Al3Cr8B6 [Cmmm] by r²SCAN -> formation enthalpy -0.33 eV/atom
Cs3NbF8 [I-42m] by HSE06 -> theoretical energy band gap 6.12 eV
NiO2H [Pmn2_1] by r²SCAN+rVV10 -> density ρ 5.30 g cm⁻³, formation energy ΔE_cp relative to the most competing phases -17 meV/atom, cohesive energy (E_coh) 4.36 eV/atom, N(E_F) 0.19 per eV per atom; vs experiment: NiO2H (β): density = 4.62 g/cm³ (powder, X-ray diffraction)
ScNi [Pm-3m] by GGA-PBEsol -> net spin moment 0.00 μB/atom
Nb2TiCN2 [I4/mmm] by r²SCAN -> N(E) within ~0.2 eV of E_F 0.335 states/eV per atom, ħω_p (directional average) 7.333 eV, in-plane Drude plasma frequency 8.820 eV, ħω_p,c 2.393 eV, orientationally averaged ρλ figure of merit 7.684 10⁻¹⁶ Ω m², in-plane ρ_0 × λ (⊥ c) 5.385 10⁻¹⁶ Ω m²
InCsBr2Cl [I4/mmm] by r²SCAN+rVV10 -> theoretical Kane energy E_P of the lowest direct interband transition 3.28 eV
AlKRb2F6 [Fm-3m] by HSE06 -> theoretical energy band gap 8.92 eV
NiAs-type PtSn [P63/mmc] by GGA-PBEsol -> lattice parameter along the a axis 4.125 Å, cell length c 5.441 Å, density ρ 13.00 g cm⁻³, average nearest-neighbour interatomic distance 2.731 Å; vs experiment: a = 4.111, c = 5.439 Å (NiAs type (B8), X-ray diffraction), density = 13.18 g/cm³ (niggliite, nickeline group)
Ag [Fm-3m], -3% biaxial strain in the (001) plane by PW91 -> N(E) within ~0.2 eV of E_F 0.259 states/eV per atom, Fermi-surface average of v_F 14.31 10⁵ m/s, ħω_p (directional average) 9.331 eV, in-plane Drude plasma frequency 9.323 eV, ħω_p,c 9.348 eV, orientationally averaged ρλ figure of merit 8.262 10⁻¹⁶ Ω m²; vs experiment: unstrained Ag (Fm-3m): plasma energy = 9.1 eV (300 K, infrared Drude fit), plasma energy = 9.01 eV (Drude fit by eye to infrared optical constants), plasma energy = 9.2 eV (optical constants)
V2TaN3 [P-6m2] by PET-MAD-S 1.6 (machine-learned potential) -> single-crystal elastic constant C44 234.3 GPa, Voigt-Reuss-Hill Poisson ratio ν_VRH 0.165, longitudinal acoustic velocity (polycrystalline average) 8.077 km/s, polycrystalline transverse sound velocity 5.116 km/s, θ_D from the mean sound velocity 795.2 K
Co2PbCsO6 [P312] by r²SCAN+rVV10 -> maximum atomic magnetic moment μ_max 0.85 μB, saturation magnetisation μ_0M_s 0.00 T
BeSrK2I6 [Cmc2_1], temperature: 300 by Boltzmann equation in PET-MAD, on a structure that the potential relaxed and DFT didn't -> Tr(κ_L)/3 at room temperature (BTE, ML interatomic potential) 0.24 W m-1 K-1, largest principal value of the lattice thermal conductivity tensor at room temperature (machine learning interatomic potential, phonon BTE) 0.26 W m-1 K-1, min. principal κ_L (300 K, BTE, MLIP) 0.23 W m-1 K-1, max/min LTC anisotropy at room temperature (MLIP-BTE) 1.14, direction-averaged LTC in the isotopically pure limit at room temperature (MLP-based phonon BTE) 0.24 W m-1 K-1, mode-averaged relative phonon linewidth ⟨Γ/ω⟩ (MLFF + BTE, 300 K) 6.4 %
PdNa2C2 [Pnnm] by r²SCAN -> density ρ 3.22 g cm⁻³, formation energy ΔE_cp relative to the most competing phases 37 meV/atom, cohesive energy (E_coh) 4.31 eV/atom
SrBC2Br [P2_1] by r²SCAN -> formation enthalpy -0.95 eV/atom
HfNbCN [P3m1] by GGA-PBEsol -> average volume per atom 11.2 Å^3/atom
HfTiCO [P4/mmm] by SevenNet-0 (machine-learned potential) -> lowest zone-center optical phonon frequency (negative if imaginary) 106.6 cm^-1
Mg4Li4Ge3 [P-3m1] by r²SCAN -> formation enthalpy -0.36 eV/atom
ThAsBr [Pnma] by r²SCAN -> net spin moment 0.00 μB/atom
Ni14Lu2As3 [R32] by r²SCAN -> density ρ 9.80 g cm⁻³, formation energy ΔE_cp relative to the most competing phases 97 meV/atom, cohesive energy (E_coh) 4.65 eV/atom, N(E_F) 0.83 per eV per atom
MnP2O6 [C2/c] by r²SCAN+U -> density ρ 3.24 g cm⁻³; vs experiment: MnP2O6 (amorphous): density = 2.92 g/cm³ (melt-quenched glass)
Ge, doped with 10^20.63 cm⁻³ Ga, grown at 700 °C by r²SCAN (remark: in holes, at the solubility limit) -> base-10 logarithm of the doping limit per cm³ 20.82
Cl2O [I41/amd] by vdW-DF3-opt2 -> average volume per atom 20.3 Å^3/atom
LiCeNF2 [Cmcm] by r²SCAN+rVV10 -> average volume per atom 12.3 Å^3/atom
PdCsPSe4 [I4/mcm] by r²SCAN -> high-frequency dielectric constant 4.56
Cs2SiB4O9 [C2] by r²SCAN -> net spin moment 0.00 μB/atom
VBO4 [I41/amd] by r²SCAN -> density ρ 4.40 g cm⁻³, formation energy ΔE_cp relative to the most competing phases 157 meV/atom, cohesive energy (E_coh) 6.05 eV/atom
Ni4CoGd [Cmmm] by MACE-MPA-0 (machine-learned potential) -> formation enthalpy -0.25 eV/atom
BeTe [F-43m], -0.8% biaxial strain in the (001) plane by GGA-PBEsol -> longitudinal acoustic velocity (polycrystalline average) 4.790 km/s, polycrystalline transverse sound velocity 2.837 km/s, θ_D from the mean sound velocity 334.7 K
NbZr2HfN4 [P-6m2] by r²SCAN -> N(E) within ~0.2 eV of E_F 0.352 states/eV per atom, Hill-averaged shear modulus G_H 161.0 GPa, E_Hill 405.0 GPa, single-crystal elastic constant C11 526.0 GPa, single-crystal elastic constant C12 153.6 GPa, single-crystal elastic constant C13 148.9 GPa
ScRa2SbO6 [Fm-3m] by r²SCAN -> density ρ 8.23 g cm⁻³, formation energy ΔE_cp relative to the most competing phases -94 meV/atom, cohesive energy (E_coh) 5.51 eV/atom
CaB2C4 [Amm2] by HSE06 -> formation enthalpy -0.28 eV/atom
Sr2TeCl2 [P-3m1] by r²SCAN+rVV10 -> average volume per atom 31.6 Å^3/atom